Sb2SeTe2 in #160, free-standing 2D crystal, 2 layers / HSE06 / theoretical E_gap: 0.56 eV [measured: bulk Sb2SeTe2 (alloy, R-3m): band gap 0.42 eV (98 K, FTIR)]
Rb2NaBiF6 in P21/c / HSE06 / theoretical E_gap: 6.45 eV
cubic cadmium selenide in #216, +1% biaxial strain in the (001) plane / HSEsol / theoretical E_gap: 1.38 eV [measured: unstrained CdSe (sphalerite, F-43m): band gap 1.7 eV (300 K, direct)]
LiHg2Tl in #225 / r2SCAN / theoretical E_gap: 0.00 eV